Calculations on GaKGeO4 (C2, #5) with r²SCAN yield a mean atomic volume of 16.3 Å^3/atom.
Calculations on Cs2Y2MgZnSe6 (Amm2) with vdW-DF3-opt2 yield a mean atomic volume of 30.0 Å^3/atom.
Calculations on SnNi7 (Fm-3m, #225) (external pressure of 3 GPa) with MACE-MPA-0 (machine-learned potential) yield a mean atomic volume of 11.7 Å^3/atom.
With PET-OMat-S (machine-learned potential), we obtain for Ca3AgIn2 (P4/mmm) a mean atomic volume of 27.8 Å^3/atom.
Calculations on MnScGe (P4/nmm, #129) with r²SCAN yield a mean atomic volume of 17.4 Å^3/atom.
With r²SCAN, we obtain for AlRuMnMo (F-43m, #216) a mean atomic volume of 14.1 Å^3/atom.
With vdW-DF2, we obtain for Ti4PdCu (Cmmm) a mean atomic volume of 16.8 Å^3/atom.
Calculations on Zn3Hg4Se2Te5 (R3m, #160) with LDA yield a mean atomic volume of 29.4 Å^3/atom.
Calculations on Mn6FeRu5 (Immm) with r²SCAN yield a mean atomic volume of 13.4 Å^3/atom.
With r²SCAN, we obtain for a randomly mixed alloy of Zr3Ge0.25As0.75 (P4_2/n, #86) a mean atomic volume of 20.9 Å^3/atom.
Calculations on IrRh3Ca2Ge4 (P-4m2, #115) with r²SCAN yield a mean atomic volume of 17.9 Å^3/atom.
With r²SCAN, we obtain for Mn2LaAs2 (I4/mmm, #139) a mean atomic volume of 20.5 Å^3/atom.
Calculations on CuScS2 (P3m1, #156) with r2SCAN+D3(BJ)-ATM yield a mean atomic volume of 17.9 Å^3/atom. Experimentally, it has a volume of 18.40 Å³/atom (diffraction).
With PBEsol, we obtain for Ni4Y2Ge2SbAs (Amm2, #38) a mean atomic volume of 16.4 Å^3/atom.
With r²SCAN, we obtain for Be3V2O8 (C2) a mean atomic volume of 9.7 Å^3/atom.
With r²SCAN, we obtain for ZnNi2Sc2 (Immm, #71) (external pressure of 4 GPa) a mean atomic volume of 15.2 Å^3/atom.
Calculations on Al2Ir3V (P4/mmm, #123) with HSE06 yield a mean atomic volume of 13.4 Å^3/atom.
With PET-OMat-S (machine-learned potential), we obtain for PbZnCu2Se4 (I-4, #82) (external pressure of 2 GPa) a mean atomic volume of 23.8 Å^3/atom.
Calculations on AlCdPSe (R3m, #160) with PET-OMAD-S (machine-learned potential) yield a mean atomic volume of 23.6 Å^3/atom.
With Vashishta (force field), we obtain for 4H-SiC a mean atomic volume of 10.3 Å^3/atom. In the lab, SiC (R3m) shows a volume of 10.33 Å³/atom (diffraction).
With r²SCAN, we obtain for Ti4RhC2S (P-6m2) a mean atomic volume of 12.6 Å^3/atom.
With r2SCAN+rVV10, we obtain for Cd2SrK2S4 (C2/m, #12) a mean atomic volume of 26.9 Å^3/atom.
Calculations on NbTiSe4 (P2/m, #10) with r2SCAN+rVV10 yield a mean atomic volume of 22.1 Å^3/atom.
Calculations on Sc8PtGa2 (C2/m) with r²SCAN yield a mean atomic volume of 21.6 Å^3/atom.